Calculated properties

r2SCAN+rVV10 shifted to the HSE06 gap run on C2H4N4O [P21/c] finished: refractive index at long wavelengths = 1.71, electronic permittivity = 2.94, refractive index at 589 nm = 1.74, birefringence at long wavelengths = 0.481, birefringence at 589 nm = 0.519, Abbe number = 35
rVV10 run on ordered ZrTe0.75Se0.25 [No. 107] finished: density of states within about 0.4 eV of the Fermi level = 0.649 states/eV per atom, shear modulus (Hill average) = 32.33 GPa, Young's modulus (Hill average) = 79.06 GPa, highest zone-centre vibration of the computed cell = 203.8 cm⁻¹, energy of mixing from ZrTe and ZrSe in the P4/nmm structure = 12.76 meV/atom, Poisson's ratio (Hill average) = 0.223
r2SCAN+rVV10 run on (11-20) RbLi2YCl6 surface [No. 148], 9.7 Å film finished: surface energy = 0.32 J/m2
r2SCAN run on BiScO3 [R3m] (remark: without LO-TO splitting) finished: top optical phonon = 617 cm-1
HSE06 run on α-Zn2V2O7 [C2/c], interstitial Zn (remark: further charges may be stable) finished: transition level above valence band (+2/+1) = 2.54 eV, transition level below conduction band (+2/+1) = 1.50 eV
HSE06 run on Cs2DyNp3O12 [R-3m] (remark: 4f moments left out) finished: sizes of the largest moments within atomic spheres (Np) = 0.64 μB
r2SCAN run on Pt7Cu [No. 225] finished: electrons per atom (filled shells, Pt 5d) = 8.9, band centre from the Fermi level (filled shells, Pt 5d) = -3.48 eV, electrons per atom (filled shells, Cu 3d) = 9.8, band centre from the Fermi level (filled shells, Cu 3d) = -1.90 eV
r2SCAN run on CaCo5Zn7 [Imm2] finished: shear modulus = 44.8 GPa, Young's modulus = 118 GPa, Poisson ratio = 0.32, density = 7.31 g/cm³, hydrostatic bulk modulus = 111 GPa, universal anisotropy index = 2.2
PET-OMat-S (machine-learned potential) run on AlGa4NPAs3 [No. 8] finished: bulk modulus = 73 GPa
r2SCAN+rVV10 run on Bi (0001)–MnP-type PdSi (111) interface finished: work of separation = 1.01 J/m², contact angle = 0 degrees, spacing = 1.88 Å
r2SCAN run on yaroshevskite (Cu9V4O18Cl2) finished: effective density of valence states at 300 K = 2.8e+20 per cm³, distance to the next valence band of its spin = 0.22 eV, distance to the valence top of the other spin = 0.25 eV
r2SCAN run on Nb3Au [No. 223] finished: density = 11.14 g/cm³, mean distance to the nearest neighbour = 2.684 Å, lattice constant a = 5.214 Å, mean distance from the Au site to its 12 nearest neighbours = 2.915 Å; vs experiment: a = 5.203 Å
PBEsol run on Mg3ZnGe2O8 [R-3m] finished: volume = 10.2 Å³/atom
r2SCAN and r2SCAN+rVV10 run on zinc-blende MgTe (remark: signs depend on the cell's orientation) finished: Pockels coefficient (r41) = -1.30 pm/V
HSE06+D3 run on H5NCl2 [No. 44], at 2 GPa finished: lowest optical phonon at the zone centre (negative if imaginary) = 110.9 cm⁻¹
r2SCAN run on AgGaGe2O6 [C2/c] finished: energy above hull = 89 meV/atom, cohesive energy = 4.62 eV/atom, density = 4.98 g/cm³
HSE06 run on a-La40O60, niobium-for-lanthanum substitution (remark: this method missed its lab check; a learned potential made the glass; only 2 of 6 sites gave a value) finished: standard deviation over sites of the vertical level above valence band (charge +2 to +1) = 0.04 eV, standard deviation over sites of the vertical level above valence band (charge +1 to 0) = 0.29 eV
r2SCAN run on ZrCo5Ga7 [No. 44] (remark: metallic, and in good metals electrons carry most of the heat) finished: bulk over shear modulus = 1.84, longitudinal sound speed = 5.46 km/s, transverse sound speed = 3.07 km/s, mean sound speed = 3.41 km/s, Debye temperature = 426 K, minimum lattice thermal conductivity = 1.1 W/(m K)
HSE06 run on (010) ordered NaCl0.8Br0.2 surface [No. 12], 6.0 Å film finished: surface electron affinity = 1.77 eV
r2SCAN+U run on gillespite-type SrCrSi4O10 finished: electrons per atom (filled shells, Cr 3d) = 4.4, band centre from the valence band top (filled shells, Cr 3d) = -0.78 eV, electrons per atom (filled shells, Si 3p) = 0.9, band centre from the valence band top (filled shells, Si 3p) = -6.77 eV, electrons per atom (filled shells, O 2p) = 5.2, band centre from the valence band top (filled shells, O 2p) = -4.77 eV
r2SCAN run on LaNiRhIn [No. 51] finished: interband ε2 (0.5 eV) = 50, interband ε2 (0.75 eV) = 43, interband ε2 (1 eV) = 37, interband ε2 (1.25 eV) = 31, interband ε2 (1.5 eV) = 23, interband ε2 (2 eV) = 15
r2SCAN+rVV10 run on rock-salt YN [Fm-3m] finished: calculated band gap = 0.56 eV; vs experiment: band gap 1.5 eV
r2SCAN run on Sc10Bi3Te3 [P-62m] (remark: metallic, and in good metals electrons carry most of the heat) finished: bulk over shear modulus = 2.07, longitudinal sound speed = 4.31 km/s, transverse sound speed = 2.34 km/s, mean sound speed = 2.61 km/s, Debye temperature = 271 K, minimum lattice thermal conductivity = 0.61 W/(m K)
r2SCAN+rVV10 and r2SCAN run on GaPSe2S2 [P1] finished: electron Frohlich coupling = 1.02, electron polaron binding = 32 meV, electron polaron mass = 0.97 m_e, mean longitudinal polar phonon = 31 meV
r2SCAN run on CuSnAsSe3 [P21/m] finished: mean Bader charge (Cu) = 0.35 e, mean Bader charge (Sn) = 0.92 e, mean Bader charge (As) = 0.60 e, mean Bader charge (Se) = -0.62 e
r2SCAN run on SrNi2Rh3 [No. 191] finished: width of hyperbolic range = 0.00 eV, mean interband ε2 from 800 to 2500 nm = 55
HSE06 run on ordered ZnGe0.5Si0.5N2 [No. 4], zinc vacancy, site 2a at 0.08 0 0.37 (remark: further charges may be stable) finished: transition level above valence band (+1/-1) = 0.95 eV, transition level below conduction band (+1/-1) = 3.20 eV, transition level above valence band (-1/-2) = 1.58 eV, transition level below conduction band (-1/-2) = 2.58 eV
PBEsol run on AgGa2Al3 [C2/m] finished: volume = 16.6 Å³/atom
HSE06 run on Al2BiAs [No. 122] finished: calculated band gap = 1.40 eV
r2SCAN run on Y3RhIr2Zn2In [No. 38] finished: states at the Fermi level = 0.59 per eV per atom
r2SCAN run on Rh2MnIn [No. 123] finished: permittivity at 633 nm (ε1) = -1.3, permittivity at 633 nm (ε2) = 20
r2SCAN run on Fe6GaAl5 [No. 65] finished: electrons per atom (filled shells, Al 3p) = 2.5, band centre from the Fermi level (filled shells, Al 3p) = -4.32 eV